First-principles data

Crystal & Symmetry & System & Functional & Result & experiment \\
\hline
Zn3Zr & P6_3/mmc, #194 & - & r2SCAN & density of states within about 0.2 eV of the Fermi level 0.395 states/eV per atom & - \\
Zr2MgC & P6_3/mmc, #194 & - & r2SCAN & states at the Fermi level 0.72 per eV per atom & - \\
Al2B3N3As2 & R3m, #160 & - & vdW-DF2 & calculated band gap 0.0 eV & - \\
AlNiSc2 & P4/mmm, #123 & - & r2SCAN & electrons per atom (filled shells, Sc 3d) 1.9; band centre from the Fermi level (filled shells, Sc 3d) -2.02 eV; electrons per atom (filled shells, Ni 3d) 8.9; band centre from the Fermi level (filled shells, Ni 3d) -2.13 eV; electrons per atom (filled shells, Al 3p) 2.5; band centre from the Fermi level (filled shells, Al 3p) -2.50 eV & - \\
(UO2)2(C2O4)(OH)2·2H2O & P-1 & - & r²SCAN+rVV10 & nearest neighbours (H–O) 0.98 Å; nearest neighbours (C–O) 1.24 Å; nearest neighbours (U–O) 1.78 Å & - \\
gamma-GaSe & - & +2.4% uniaxial strain along [1-100] & HSE06+D3 & calculated smallest direct gap 1.653 eV & unstrained GaSe (R3m): band gap = 2.0 eV \\
BiLiSe2 & Fd-3m, #227 & - & r²SCAN+rVV10 & net moment 0.0 μB/atom & - \\
InO & I4/mmm & Cl on O's site & r²SCAN with HSE06 band edges & transition level above valence band (+1/0) 1.61 eV; transition level below conduction band (+1/0) 0.02 eV & - \\